Calculated properties

Task: estimate the r2SCAN with HSE06 band edges result for Al on Zn's site in MgZn7Se8 [F-43m] (site 24g at 0 0.25 0.25, in the growth that favours it most).
Answer: formation energy in the +1 charge state with the Fermi level at the valence band maximum -1.62 eV and formation energy in the 0 charge state with the Fermi level at the valence band maximum 0.84 eV

Q: What does DFT-r2SCAN give for Sr2CuAu4Si3 [P-4m2]?
A: The ratio of absorption cross-section to particle volume for a small sphere suspended in water at wavelengths of 400 to 700 nm is 20 μm²/μm³ and the ratio of absorption cross-section to particle volume for a small sphere suspended in water at wavelengths of 700 to 1350 nm is 7.8 μm²/μm³.

Task: estimate the DFT-r2SCAN result for CuHPO3·2H2O [P212121].
Answer: net spin moment 0.00 μ_B/atom

Task: estimate the DFT-r2SCAN result for Y3Pt4In4 [Immm].
Answer: cell volume per atom 21.7 Å3/atom

Q: What does DFT-r2SCAN give for W2MnFe3 [P63/mmc]?
A: The magnetization is 0.33 T and the electron spin polarisation at ε_F is -21 %.

Task: estimate the r2SCAN+rVV10 result for Ga5GeAs3Te [P1].
Answer: theoretical band gap E_g 0.88 eV

Task: estimate the DFT-r2SCAN result for MgIrIn [P42/mmc].
Answer: spectral extent of optical hyperbolicity 0.00 eV and average interband ε₂ between 800 and 2500 nm 4.3

As measured, HfSiO4 (I41/amd) has a volume of 10.73 Å³/atom (diffraction).
Q: What does DFT (LDA) give for HfSiO4 [Cmmm]?
A: The cell volume per atom is 9.8 Å3/atom.

Task: estimate the DFT-r2SCAN result for Na3Pu4O12 [P-1].
Answer: net μ_spin (SOC) 4.71 μB per formula unit

Q: What does rVV10 give for Ca2Ga2In [Immm]?
A: The DOS within ~0.2 eV of E_F is 0.636 states/eV per atom.

Task: estimate the r2SCAN+rVV10 result for Na3Ba2SrBiSb2 [Amm2].
Answer: splitting of the top two valence bands 0.04 eV

In experiments on GaN (hexagonal, P63mc), the thermal conductivity is 210 W/(m K).
Task: estimate the Boltzmann equation in r2SCAN result for GaN [P42/mnm].
Answer: ratio of coherence conductivity κ_c to total lattice thermal conductivity κ_L at 300 K (BTE with the r2SCAN functional) 0.10 %, ratio of maximum to minimum directional lattice thermal conductivity at 300 K from the Boltzmann transport equation with the r2SCAN functional 1.44, lowest principal lattice thermal conductivity at 300 K from the phonon Boltzmann equation with r2SCAN force constants 138.32 W/m·K, mean relative phonon linewidth at 300 K (BTE, r2SCAN) 0.54 % and average lattice thermal conductivity at 300 K (r2SCAN) 158.5 W/m·K

Task: estimate the DFT-PBEsol result for the (010) surface of LaNiO3 [C2/c] (10.9 Å film).
Answer: surface energy 1.20 J m-2

Task: estimate the DFT-r2SCAN result for amorphous Zr88Si12 oxide (remark: a learned potential made the glass).
Answer: DC dielectric constant 22.782

Q: What does DFT-r2SCAN give for Ag3Au [Pmmm]?
A: The nearest-neighbour spacing d(Ag–Ag) is 2.88 Å and the nearest-neighbour spacing d(Au–Au) is 2.89 Å.

Q: What does DFT-r2SCAN give for the (001) facet of CrRh2Te4 [C2/m] (outermost layer Te, subsurface Cr)?
A: The vacuum work function is 5.06 eV.

Q: What does r2SCAN+D3(BJ)-ATM give for CdCN2 [R-3m]?
A: The frequency of the lowest Γ-point optical mode (negative values denote imaginary frequencies) is 199.4 cm^-1, the one-third of the trace of the high-frequency dielectric tensor is 4.150, the n_∞ (orientational average) is 2.037 and the birefringence Δn (n_e − n_o) is 0.651.

Task: estimate the r2SCAN+rVV10 result for CaSn2I6 [R-3m].
Answer: 5s orbital population per Sn atom (occupied states) 2.0, occupied Sn 5s band center relative to the valence band maximum -5.36 eV, 5p orbital population per Sn atom (occupied states) 1.7, 5p orbital population per I atom (occupied states) 5.4 and occupied I 5p band center relative to the valence band maximum -2.13 eV

Q: What does HSE06+D3 give for ordered AlSBr0.5I0.5 [Pmm2]?
A: The frequency of the lowest Γ-point optical mode (negative values denote imaginary frequencies) is 64.84 cm^-1.

Q: What does r2SCAN with HSE06 band edges give for Zn vacancy in ZnBeSi2N4 [I-4]?
A: The spectral width of the emission at T = 300 K (e⁻ capture, initial q = -1) is 0.64 eV.

Q: What does DFT-r2SCAN give for Sn7Ge3Si4 [Cm]?
A: The a is 7.406 Å, the cell length b is 4.271 Å and the c-axis lattice parameter is 24.89 Å.

Q: What does r2SCAN+U give for orthorhombic Ni3(AsO4)2 (temperature: 300 K)?
A: The lattice thermal conductivity (κ_l) along [100] is 15 W/m·K, the κ_ph ∥ b is 13 W/m·K and the lattice thermal conductivity along the c axis is 17 W/m·K.

Task: estimate the DFT-r2SCAN result for TiMo2CoP4 [P-3m1].
Answer: dip position in the reflection spectrum 650 nm and reflectivity at the dip 46 %

Task: estimate the r2SCAN+rVV10 result for C26H20N2O8 [P-1].
Answer: nearest-neighbour H–O distance 1.02 Å, nearest-neighbour C–H distance 1.08 Å, nearest-neighbour C–O distance 1.23 Å, nearest-neighbour C–N distance 1.33 Å and nearest-neighbour spacing d(C–C) 1.38 Å